Calculated properties

compound	space group	system	theory	remark	result	experimental value
CeGa3(BO3)4	R32	-	r²SCAN+U shifted to the HSE06 gap	-	refractive index at 589 nm (across c) 1.77; refractive index at 589 nm (along c) 1.71	-
amorphous HfAl2O5	-	V on Hf's site	HSE06	this method missed its lab check; a learned potential made the glass	standard deviation over sites of the vertical level above valence band (charge +1 to 0) 0.70 eV; standard deviation over sites of the vertical level above valence band (charge 0 to +1) 0.16 eV; standard deviation over sites of the vertical level above valence band (charge 0 to -1) 0.52 eV; standard deviation over sites of the vertical level above valence band (charge -1 to 0) 0.19 eV; standard deviation over sites of the vertical level above valence band (charge -2 to -1) 0.24 eV	-
Heusler ScPd2Sn	Fm-3m	(100) surface, ending in half a plane of Pd over ScSn	r2SCAN	-	surface energy 1.46 J/m2	-
C7H6S5	P-1, triclinic	-	r²SCAN+rVV10	-	volume 13.2 Å³/atom	volume 13.97 Å³/atom (291 K, diffraction)